Zn4B6O13 (I-43m); r²SCAN+rVV10 (remark: without LO-TO splitting); highest zone-center phonon: 1090 cm-1
Ho<sub>2</sub>MgSi<sub>2</sub> (P4/mbm); r²SCAN; formation energy: -0.78 eV/atom
Ba<sub>2</sub>N (R-3m), +2.4% biaxial strain in the (0001) plane; r²SCAN; volume: 37.1 Å³/atom [observed: unstrained Ba2N (R-3m): volume = 35.03 Å³/atom (293 K, diffraction)]
Fe(OH)<sub>3</sub> (Cc); r²SCAN+U+rVV10; calculated band gap: 2.94 eV